DFT results

compound	space group	system	theory	remark	result	experimental value
monoclinic Ca$_2$Ir$_2$In$_3$Ga	Cm	-	r²SCAN	-	rigidity modulus 25.8 GPa; tensile modulus 69.2 GPa; Poisson's ratio σ 0.34; density ρ 8.46 g/cc; inverse volume compressibility 71.0 GPa; A$_U$ 4.6	-
monoclinic Sr$_2$I$_3$Br	C2/m	-	r2SCAN+rVV10	-	m$_e$* 0.86 mₑ	-
orthorhombic Y$_2$Mn$_3$Ge$_5$	Ibam	-	r²SCAN	-	partial DOS of Y 4d states at E$_F$ per eV and Y atom 0.53; partial DOS of Mn 3d states at E$_F$ per eV and Mn atom 0.78; partial DOS of Ge 4s states at E$_F$ per eV and Ge atom 0.028; partial DOS of Ge 4p states at E$_F$ per eV and Ge atom 0.17	-
double perovskite Ba$_2$YNbO$_6$	-	-	LDA	-	mean atomic volume 14.5 Å³ per atom	volume = 14.99 Å³/atom (diffraction)
rhombohedral CdSnSbAs	R3m	-	r2SCAN+rVV10	-	enthalpy of formation -0.10 eV per atom	-
hexagonal PuBr$_2$F	P6$_3$/mmc	-	HSE06	-	calculated minimum direct energy gap 3.25 eV	-
Hg3SnH4	P-1	-	r²SCAN	-	real part of the dielectric constant at a wavelength of 633 nm -9.8; absorptive part ε$_2$ of the complex permittivity for 633 nm light 5.7	-
orthorhombic HfFeB$_4$	Pbam	-	r²SCAN	-	magnetic moment per atom 0.00 μB per atom	-
tetragonal La$_4$IrS$_3$	I4/mmm	-	r2SCAN+rVV10	metallic, and in good metals electrons carry most of the heat	Pugh's ratio B/G 2.15; speed of sound (longitudinal) 4.14 km/s; sound velocity v$_T$ (shear mode) 2.22 km/s; average sound velocity 2.48 km/s; characteristic Debye temperature Θ 249 K; minimum phonon thermal conductivity 0.54 W m⁻¹ K⁻¹	-
monoclinic YSc$_2$ZrAs$_4$	P2/m	-	r²SCAN	-	unscreened Drude ħω_p 3.91 eV; lowest of the three principal unscreened plasma energies 3.85 eV; lowest plasmon energy 17.26 eV; α$_s$ (opaque sample) 59 %; visible light transmission (VLT) through a 10 nm film 33 %; width of the photon-energy range with hyperbolic dispersion 0.00 eV	-
hexagonal Pd$_2$Si$_3$	P6$_3$/mmc	-	r²SCAN	-	mean imaginary dielectric constant ε₂ due to interband transitions at wavelengths of 800 to 2500 nm 19	-
NbV2Mn3	P4/mmm	-	r²SCAN	-	enthalpy of formation -0.14 eV per atom	-
trigonal PdCu$_5$Zn$_6$ (10$\bar{1}$8)	P$\bar{3}$m1	-	r²SCAN	-	γ$_{surf}$ 1.43 J/m2	-
K6CdF8	Fm-3m	-	r²SCAN	-	K 3p orbital occupancy per atom 6.0; mean energy of the filled potassium 3p states measured from the valence band edge -10.12 eV; Cd 4d orbital occupancy per atom 10; mean energy of the filled cadmium 4d states measured from the valence band edge -4.69 eV; F 2p orbital occupancy per atom 5.8; mean energy of the filled fluorine 2p states measured from the valence band edge -0.97 eV	-
KFe(SO4)2·H2O	P21/m	-	r2SCAN+U	-	potassium electric field gradient (V$_{zz}$) -1.05 ×10²¹ V/m²; η of the EFG at K 0.11; absolute value of eQV_zz/h at the potassium nucleus 1.53 MHz; highest NQR transition frequency for K 0.769 MHz; iron electric field gradient (V$_{zz}$) 1.37 ×10²¹ V/m²; η of the EFG at Fe 0.30	-
orthorhombic V$_3$Cr$_3$Ga$_2$	Pmm2	-	r²SCAN	-	mean Bader basin volume V$_{Bader}$ of V 11.9 Å^3; mean Bader basin volume V$_{Bader}$ of Cr 13.0 Å^3; mean Bader basin volume V$_{Bader}$ of Ga 16.6 Å^3	-
Ni0.75Zn0.25TiO3	R-3	random alloy	r2SCAN+U	-	average magnitude of the local Ni spin moment (atomic spheres) 1.69 Bohr magnetons	-
CsAgI2	I4/mcm	-	r2SCAN+rVV10	-	electron DOS effective mass 0.34 mₑ; effective density of states at the conduction band edge at room temperature 5e+18 cm^-3; spacing of the two lowest CBs 0.99 eV; effective mass (holes) 2.0 mₑ; valence-band density-of-states effective mass 3.0 mₑ; effective valence band density of states (300 K) 1.3e+20 cm^-3	-
SrIr3Ge7	R-3c	-	r²SCAN	-	DOS at E$_F$ 0.29 per eV per atom	-
monoclinic Na$_3$Li$_2$RuO$_6$	C2/m	-	HSE06	-	calculated energy gap 0.96 eV	-
trigonal Cd$_3$Te$_2$S	P3m1	free carriers (electrons)	r2SCAN + SOC	The undoped crystal's own electrons and holes change the coefficient by 10 μV/K or more up to 10¹⁸ per cm³ at 600 K and up to 10¹⁹ at 900 K, and the second set's often at heavier doping and lower temperature too. Those values hang on the gap, and on giving electrons and holes the same relaxation time. r2SCAN usually makes a gap too narrow. HSE06 gives these bands a gap of 0.70 eV	highest power factor normalised by the relaxation time at room temperature 1.2 ×10¹⁰ W/(m K² s); highest power factor normalised by the relaxation time at 600 K 3.5 ×10¹⁰ W/(m K² s); highest power factor normalised by the relaxation time at 900 K 6.5 ×10¹⁰ W/(m K² s)	-
W3MoAl2C2	P3m1	on the lattice of Nb3MoAl2C2	PBEsol	-	basal-plane resistivity due to electron-phonon scattering at room temperature 34.36 μΩ-cm; λ$_{ep}$ 1.015; average distance an electron travels between collisions at room temperature 2.601 nm	-
Gd6Cu2ZnAg3	I4mm	-	HSE06	-	magnetic moment per atom 3.68 μB per atom	-
orthorhombic Y$_3$WO$_7$	Cmcm	-	r2SCAN+U	-	min. optical phonon freq. 13 cm^-1	-
rhombohedral Ga$_2$Al$_2$BSb$_5$	R3m	-	PET-OMat-S (machine-learned potential)	-	lowest zone-center optical phonon frequency (negative if imaginary) 34.14 cm^-1	-
tetragonal HfPtAu$_2$	P4/mmm	-	BEEF-vdW	-	lowest zone-center optical phonon frequency (negative if imaginary) 30.34 cm^-1	-
rhombohedral Ag$_3$BO$_3$	R$\bar{3}$c	F-for-O substitution (F$_{\mathrm{O}}$)	HSE06	-	charge-state transition level (+/-) referenced to the VBM 1.98 eV; charge-state transition level (+/-) under the CBM 0.23 eV	-
Ba3NF3	P21/m	(100) surface, ending in F over Ba, from the bulk band edges	r²SCAN	-	conduction band minimum below the vacuum level 0.76 eV	-
tetragonal CdZnSe$_2$	I$\bar{4}$2d	-	HSE06	-	calculated minimum direct energy gap 1.91 eV; calculated band gap in the presence of spin-orbit coupling 1.78 eV	CdZnSe2 (alloy, F-43m): band gap = 2.1 eV (experimental value quoted from Adachi's 2009 compilation)
hexagonal V$_2$GaN	P6$_3$/mmc	neutral missing Ga atom (Va$_{\mathrm{Ga}}$)	r²SCAN	-	total magnetic moment change ΔM upon vacancy formation 0.03 Bohr magnetons	-
DyCu2Ga2	I4/mmm	(103) surface, slab: large	RPBE	-	DFT (RPBE) adsorption energy for H* -0.107 eV; *CO adsorption energy ΔE from RPBE -0.66 eV; difference in adsorption energy (H minus CO) calculated with the RPBE functional 0.56 eV	-
cubic copper(111)/hexagonal zinc sulfide (0001)A	-	-	r2SCAN+rVV10	-	minimum interfacial distance 2.16 Å; interface dipole barrier -0.401 eV	-